DFT results

crystal; space group; case; experimental value; functional; volume per atom [Å³/atom]
Na3Sc2AlSe6; C2/m; -; -; r2SCAN meta-GGA; 22.4
triclinic Zr12CoCd2Ca9O36; P1, triclinic; -; -; r2SCAN meta-GGA; 13.4
rhombohedral CrTlNa2Br6; R3, rhombohedral; -; -; r²SCAN+U+rVV10; 29.6
hexagonal dieuropium trioxide; -; -; Eu2O3 (Ia-3): volume = 16.05 Å³/atom (diffraction); DFT (PBEsol); 14.0
orthorhombic AlGaCuTa; Pmmm, orthorhombic; -; -; r2SCAN meta-GGA; 14.6
rhombohedral InHgAsSe; R3m, rhombohedral; -; -; r²SCAN+rVV10; 28.5
Ta2Ti3Mn; R-3m; -; -; AM05; 15.5
rhombohedral Ga4InAs2Sb3; R3m, rhombohedral; +1.5% uniaxial strain along [0001]; -; DFT (PBEsol); 27.5
monoclinic Mo2CaO7; P2_1, monoclinic; -; -; r²SCANh; 18.5
monoclinic Mn2LaCaO6; P2_1/m, monoclinic; -; -; r²SCAN+U; 11.3
hexagonal magnesium diboride; -; -; volume = 9.68 Å³/atom (diffraction); DFT-LDA; 9.2
triclinic Au2Mg13; P-1, triclinic; -; -; r2SCAN meta-GGA; 21.8